Simulation summary

crystal	space group	system	method	remark	result	observed
InAlP2	P-4m2	-	GGA-PBEsol	-	hole mass (harmonic mean over directions) 0.249 m_e	-
Al5ScN6	P3m1	-	GGA-PBEsol	-	bulk modulus 188 GPa	-
OsPS	P21/c	-	r2SCAN meta-GGA	-	volume 15.2 Å³/atom	-
SnSi3	P-4m2	-2.4% [100] uniaxial strain, lateral dimensions fixed	r2SCAN meta-GGA	-	mean distance to the nearest neighbour 2.414 Å; shortest distance from Si to its first shell of neighbours 2.365 Å; longest distance from Si to its first shell of neighbours 2.550 Å	-
Cu3LiS2	Ibam	-	r2SCANh	-	formation energy -0.56 eV/atom	-
Bi2MnTe4	R-3m	-	LAK	-	largest spin moment on one atom 4.363 μB	ordered moment 4.04 μB (for Mn, 10 K, neutron powder diffraction)
aluminum-doped 4H-SiC with a doping concentration of 10^20.7 cm⁻³, annealed at 1250 °C after growth at 2200 °C, an anion share of 0.9 and a hydrogen pressure of 10^−4 bar	-	-	VASP (PBEsol)	hydrogen from H2 or its compound with the anion, whichever gives it the lower chemical potential	log10 of the holes per cm³ 20.70; acceptor level 0.160 eV; log10 of the solubility per cm³ 20.69; supersaturation 0.00860 eV	-
Ir2CrMnO5F3	Pca21	-	r2SCAN+U	-	formation energy -1.86 eV/atom	-
Mn2LaRaO6	P4/mmm	-	r2SCAN meta-GGA	-	formation energy -2.75 eV/atom	-
La2Pt3Pb2Bi2	P3m1	-	r2SCAN+rVV10	-	volume 26.8 Å³/atom	-
Ni2MnSc	Fm-3m	-	phonons alone in PBEsol, with the spins held in order, at 300 K	-	phonon-limited resistivity at 300 K 16.75 μΩ cm; phonon-limited mean free path of electrons at 300 K 4.8 nm	-
Ba2As	Pnma	-	r2SCAN+rVV10	-	density 5.33 g/cm³; energy above competing phases 65 meV/atom; states at Fermi level 0.12 per eV per atom	-
B3 aluminum monophosphide	-	under biaxial strain of -1.6% in the (110) plane	GFN1-xTB (tight binding)	-	lowest optical phonon at the zone centre (negative if imaginary) 375.5 cm⁻¹	-
GdTiTeI5	P1	-	r2SCAN meta-GGA	-	density 4.89 g/cm³; energy above competing phases 84 meV/atom; cohesive energy 3.32 eV/atom	-
FeBe	P63/mmc	-	GGA-PBE	-	density 5.78 g/cm³; energy above competing phases 92 meV/atom; cohesive energy 4.44 eV/atom; states at Fermi level 0.75 per eV per atom	-
NiAs-type ScTe	P63/mmc	-	GGA-PBEsol	-	density of states within about 0.2 eV of the Fermi level 0.772 states/eV per atom; mean Fermi velocity 3.446 10⁵ m/s; shear modulus (Hill average) 38.73 GPa; Young's modulus (Hill average) 98.31 GPa; elastic constant C11 101.2 GPa; elastic constant C12 39.52 GPa	-